First-principles data

Task: estimate the r2SCAN result for NiPdRhS4 [Imma, #74].
Answer: plasma frequency 2.83 eV, rms Fermi velocity 3.24 ×10⁵ m/s, resistivity times mean free path 21.4 ×10⁻¹⁶ Ω m², lowest plasma frequency 2.47 eV, highest plasma frequency 3.24 eV and resistivity times mean free path along best axis 16.5 ×10⁻¹⁶ Ω m²

Q: What does r2SCAN and r2SCAN+rVV10 give for W3MoTe8 [P-6m2]?
A: The highest polar longitudinal frequency is 293 cm-1.

Task: estimate the HSE06 result for CsEu(BH4)3 [P21212, #18].
Answer: theoretical least direct gap 3.40 eV

Q: What does r2SCAN give for Ca3Ga2As4 [C2/c]?
A: The formation energy is -1.03 eV/atom.

Q: What does r2SCAN give for the (1 1 0) Cd2OS surface [I-42d, #122] (outermost layer Cd, subsurface OS, from the bulk band edges)?
A: The surface ionization energy is 6.01 eV.

Q: What does r2SCAN with HSE06 band edges give for F on the S site in spinel AgIn5S8 (Wyckoff site 16e at 0.87, 0.87, 0.87, growth conditions giving the lowest defect formation energy)?
A: The formation energy with Fermi level at valence band top (charge +1) is -1.02 eV and the formation energy with Fermi level at valence band top (charge 0) is -0.09 eV.

Q: What does HSE06 give for Hg2Zn6SeSTe6 [Cm, #8]?
A: The volume is 28.6 Å³/atom.

Q: What does r2SCAN give for apatite-type Ba5V3O12F?
A: The hole mass (along c) is 10 m_e.

Task: estimate the evGW0@r2SCAN result for Sc8S5O7 [C2, #5].
Answer: theoretical band gap 3.71 eV

Task: estimate the PBEsol+DMFT result for Ti3CrN4 [Pm-3m, #221].
Answer: theoretical band gap 0.00 eV

Task: estimate the r2SCAN shifted to the HSE06 gap result for CaBiGaO5 [C2/c, #15].
Answer: theoretical onset above band gap 0.36 eV, onset of direct absorption at 10 per μm 3.55 eV, direct absorption at 589 nm 0.00 per μm and efficiency of an ideal solar cell 0.5 μm thick by direct absorption 3.5 %

Q: What does r2SCAN give for Ni5S8 [F-43m, #216]?
A: The net magnetic moment is 0.00 μB/atom.

Task: estimate the HSE06 result for Al (aluminum) [Pm-3n, #223] (remark: doubtful: the k-mesh, or the interpolation on it, may be too coarse).
Answer: density of states within about 0.2 eV of the Fermi level 0.414 states/eV per atom

Task: estimate the SevenNet-0 (machine-learned potential) result for CePtSi [P63/mmc, #194].
Answer: bulk modulus 110 GPa

Task: estimate the M06-SX result for Ba2UCrO6 [P4/mmm] (P4/mmm order with 33% unlike pairs) (remark: doubtful: it includes the strain energy of another functional's geometry).
Answer: energy relative to the Fm-3m order 69.67 meV/atom

Task: estimate the r2SCAN result for MnCu7 [Fm-3m].
Answer: states at the Fermi level per eV per atom of its element (Mn 3d) 0.40 and states at the Fermi level per eV per atom of its element (Cu 3d) 0.10

Task: estimate the r2SCAN-L result for Nb2PtPd3 [Pmm2] (+0.75% biaxial strain in the (100) plane).
Answer: density of states within about 0.2 eV of the Fermi level 0.624 states/eV per atom

Task: estimate the r2SCAN result for AlAs3O9 [Cc, #9].
Answer: elastic constant (C44) 38.6 GPa, elastic constant (C55) 49.5 GPa, elastic constant (C66) 59.0 GPa, elastic constant (C15) -18.6 GPa, elastic constant (C25) -2.9 GPa and elastic constant (C35) 0.6 GPa

Q: What does r2SCAN give for Ti4NbAu3 [P4/mmm]?
A: The log moment slope with log volume is 0.95 and the hydrostatic bulk modulus is 141 GPa.

Task: estimate the r2SCAN with HSE06 band edges result for a Mg-site vacancy in CaMgSe2 [R-3m, #166] (defect formation energy minimized over growth conditions).
Answer: formation energy with Fermi level in mid gap 0.01 eV

Task: estimate the r2SCAN result for SrSiO3 (strontium metasilicate) [Pna21, #33].
Answer: volume 17.1 Å³/atom
As measured, SrSiO3 (C2/c) has a volume of 14.92 Å³/atom (293 K, diffraction).

Task: estimate the PBEsol result for NbIn2 [P4/mmm, #123].
Answer: formation energy -0.02 eV/atom

Q: What does PBEsol give for CdLu2SiO6 [R-3]?
A: The lowest optical phonon at the zone centre (negative if imaginary) is 103.0 cm⁻¹, the mean electronic relative permittivity is 4.406, the long-wavelength refractive index (mean over directions) is 2.099 and the birefringence (extraordinary less ordinary index) is -0.110.

Task: estimate the HSE06+SOC result for n-type conduction in AgCd2GaTe4 [I-42m, #121].
Answer: Seebeck coefficient at 900 K (doping 1e+18 per cm³) -354 μV/K, Seebeck coefficient at 900 K (doping 1e+19 per cm³) -176 μV/K and Seebeck coefficient at 900 K (doping 1e+20 per cm³) -85 μV/K

Q: What does rev-vdW-DF2 give for GaSCl [P21/m]?
A: The formation energy is -0.98 eV/atom.

Task: estimate the r2SCAN result for Pd5PtCu6 [Cmmm, #65].
Answer: reflectance (450 nm) 57 %, reflectance (550 nm) 61 %, reflectance (633 nm) 63 % and reflectance (650 nm) 63 %

Task: estimate the r2SCAN result for ScNi2Zn4 [I4/mmm, #139].
Answer: interband ε2 (3 eV) 15 and interband ε2 (5 eV) 8.3

Task: estimate the r2SCAN result for Ca2Co7P4 [Pmn21].
Answer: formation energy -0.61 eV/atom

Task: estimate the vdW-DF2 result for Ba3ZnSe4 [R-3c, #167].
Answer: theoretical smallest direct gap 2.248 eV

Q: What does r2SCAN give for Ni3InGe2 [P6/mmm, #191]?
A: The mean Bader basin volume (Ni) is 12.2 Å³, the mean Bader basin volume (In) is 19.4 Å³ and the mean Bader basin volume (Ge) is 16.2 Å³.

Q: What does r2SCAN give for BaScZn10 [Pmmm, #47]?
A: The plasma frequency is 4.26 eV, the rms Fermi velocity is 5.75 ×10⁵ m/s, the resistivity times mean free path is 17.2 ×10⁻¹⁶ Ω m², the lowest plasma frequency is 3.29 eV, the highest plasma frequency is 5.11 eV and the resistivity times mean free path along best axis is 13.5 ×10⁻¹⁶ Ω m².

Task: estimate the r2SCAN+rVV10 result for La6As2N [P21/c].
Answer: cohesive energy 5.16 eV/atom and density 6.54 g/cm³